Computed values

formula, symmetry, case, theory, remark, result, experiment
MgMoN2, P63/mmc, "Ag substituting for Mo, 1 in 8", optB88-vdW, "doubtful: the moment doesn't fit the electron count, so bands are partly filled on this k-mesh", total spin moment per cell 1.748 μ_B; largest atomic spin magnetic moment 0.260 μ_B, -
C10H10N12O2Zn, P21/c, -, r2SCAN+rVV10, -, absolute value of eQV_zz/h at the oxygen nucleus 7.59 MHz; max. NQR freq. (O) 2.09 MHz, -
CsTlCeBr6, P-31c, -, r2SCAN+rVV10, -, "electron density-of-states effective mass 34 mₑ; 300 K effective density of conduction-band states N_C 5.1e+21 per cm³; energy offset of the second conduction band from the first 0.00 eV; effective mass of holes 16 mₑ; m*_DOS,h 18 mₑ; hole effective density of states (Nv) at room temperature 1.9e+21 per cm³", -
Rh3Te2, P21/m, -, r²SCAN, -, Rh 4d PDOS per atom integrated over occupied states 8.4; band center ε_4d − E_F of occupied Rh states -2.71 eV; Te 5s PDOS per atom integrated over occupied states 1.7; band center ε_5s − E_F of occupied Te states -12.76 eV; Te 5p PDOS per atom integrated over occupied states 3.9; band center ε_5p − E_F of occupied Te states -4.93 eV, -
hexagonal lanthanum oxide, -, Hf-for-La substitution neighboring the O self-interstitial, r²SCAN, -, trap level E_t − E_v (+2/+1) -0.04 eV; trap level E_t − E_v (+1/−1) 1.09 eV, -
HfTi2Bi, P4/mmm, -, r²SCAN, -, V/N 20 Å3/atom, -
AgAlTeSe, Cc, "(11-1) slab, Te termination above Al, from the bulk band edges", r2SCAN+rVV10, -, CBM depth below vacuum 4.0 eV, -
SrBi2IrO6, P21/c, -, r²SCAN, -, V_zz(Sr) -11.9 ×10²¹ V/m²; strontium electric field gradient (EFG) asymmetry parameter 0.45; absolute value of eQV_zz/h at the strontium nucleus 88.1 MHz; max. NQR freq. (Sr) 14.4 MHz; V_zz(Bi) -39.0 ×10²¹ V/m²; bismuth electric field gradient (EFG) asymmetry parameter 0.84, -
MgNi2O4, I41/amd, -, GW (G0W0@HSE06), -, absolute energy difference between the majority- and minority-spin VBMs 0.87 eV; spectral weight of the quasiparticle peak at the VBM 0.74; quasi-particle pole strength at the conduction band bottom 0.72, -
orthorhombic LaGaO3, Pnma, -, GGA-PBEsol, -, V/N 12 Å3/atom, volume 11.74 Å³/atom (diffraction)
Ba2NiGa, R3m, -, r2SCAN+rVV10, -, fractional change in magnetic moment per fractional change in volume -1.15; bulk modulus (K) 16.7 GPa, -
Si0.31N0.43H0.26 glass (2.112 g/cm3), -, -, r2SCAN+rVV10, a learned potential made the glass, average Z*(H) 0.09 e; average Z*(N) -2.11 e; average Z*(Si) 2.82 e, -
La10Co7Ga3, Pmc21, -, r²SCAN, -, net spin moment 0.0 Bohr magnetons per atom, -
Na3AuO2, Ibam, -, r2SCAN shifted to the HSE06 gap, -, a-axis refractive index at 589 nm 2.07; refractive index at 589 nm for light polarized along b 2.06; refractive index along the c axis at 589 nm 2.29, -
ScWC2, R-3m, -, r²SCAN, -, L* value 71; a* coordinate in CIELAB color space 0.00; color parameter b* -1; chroma (C*_ab) 1, -
HfCrFeAl, F-43m, "Ni-for-Fe substitution, 1 of 8 replaced", r²SCAN, doubtful, calculated HOMO-LUMO energy gap ΔE_HL 0.184 eV; calculated max. energy gap near E_F 0.257 eV, -
KFe5Ti5F36, P2/m, -, r2SCAN+U, -, G-modulus 24 GPa; elastic modulus 54 GPa, -
W2Mo, Cmmm, -, r²SCAN, -, frequency of the lowest Γ-point optical mode (negative values denote imaginary frequencies) 123.1 cm-1, -
HfZr2N, C2, -, HSE, -, E_form -1.0 eV per atom, -
cubic double perovskite Sr2MnTeO6, -, -, HSE12, not the ground state, largest atomic spin magnetic moment 4.396 μ_B, -
potassium hydride (KH), -, "K vacancy hopping, rock-salt, -1 charge state", RPA+ on r2SCAN's orbitals, -, barrier height for a single migration step of 4.00 Å (shortest jump length) 0.50 eV, -
Pmc21 AlInN2(010) [wurtzite (10-10)] on I41/a SrWO4(101), -, -, r2SCAN+rVV10 with HSE06 band edges, -, valence band offset E_v(AlInN2) − E_v(SrWO4) 2.17 eV; conduction band offset E_c(AlInN2) − E_c(SrWO4) -1.26 eV, -
PdCuZn, I4mm, keeping the PdAuZn lattice, PET-OMAD-S (machine-learned potential), without LO-TO splitting, highest Γ-point phonon frequency 153 cm-1, -
RbLiYI5, C2/c, -, r2SCAN+rVV10, -, calculated VBM–CBM gap 3.4 eV, -